CrB-type NbB [Cmcm], +0.5% uniaxial strain along [010] by GGA-PBEsol -> a 3.273 Å, b 8.734 Å, lattice constant c 3.150 Å, mass per unit volume 7.650 g/cc, avg. NN distance r_NN 2.135 Å, minimum first-shell distance around B 1.875 Å; vs measured: NbB (Cmcm): a = 3.296, b = 8.722, c = 3.165 Å (polycrystal, 295 K, powder X-ray diffraction, on the paper's own axes); unstrained NbB (Cmcm): density 7.5 g/cm³
tantalum dioxide fluoride [P4/mmm, No. 123], (101) slab by r2SCAN+rVV10 -> E_vac − E_VBM 8.1 eV
RbCu₄S₃ [P4/mmm, No. 123] by GGA-PBE -> calculated band-gap energy 0.0 eV
HfWRuC [P-6m2] by r²SCAN -> density of states within about 0.2 eV of the Fermi energy 0.441 states/eV per atom
Y₄Ru₂Te₃ [C2/m, No. 12] by r²SCAN -> formation enthalpy -1.1 eV/atom
KCrSbO6 [P2/c] by r²SCAN -> mass per unit volume 3.58 g/cc, formation energy with respect to competing phases 36 meV/atom, atomisation energy per atom 4.43 eV/atom
MgMn(BO3)2 [R-3] by r2SCAN+U -> calculated lowest direct bandgap 2.64 eV
RbCl₅ [I4/mmm, No. 139] by r2SCAN+rVV10 -> mass per unit volume 2.23 g/cc, formation energy with respect to competing phases 102 meV/atom, atomisation energy per atom 2.07 eV/atom
NaLi₂BrCl₂ [Cmc2₁, No. 36] by r²SCAN -> highest piezoelectric coupling k² for thickness-longitudinal vibration 17.0 %, piezoelectric charge coefficient d_33 along the direction of its maximum 39.9 pC/N, maximum longitudinal piezoelectric constant e_33 0.53 C m⁻², maximum effective transverse piezoelectric coefficient e31,f 0.53 C m⁻², maximum piezoelectric voltage constant g_33 503.3 mV m/N, largest ratio of the squared effective piezoelectric coefficient e31,f to the absolute permittivity 4.5 GPa
α-GeTe [R3m], +1% biaxial strain in the (0001) plane by MACE-MPA-0 (machine-learned potential) -> cell volume per atom 29 Å3/atom; vs measured: unstrained GeTe (Fm-3m): volume 27.27 Å³/atom (diffraction)
3R-calcium digermanide by GGA-PBEsol -> density of states within about 0.2 eV of the Fermi energy 0.196 states/eV per atom, average Fermi velocity 4.528 10⁵ m/s, isotropic shear modulus μ (Hill approximation) 41.07 GPa, E_Hill 98.72 GPa, single-crystal elastic constant C11 109.2 GPa, single-crystal elastic constant C12 29.47 GPa
BaCaW₂S₆ [P4/mmm, No. 123] by LDA (remark: doubtful) -> density of states within about 0.2 eV of the Fermi energy 0.330 states/eV per atom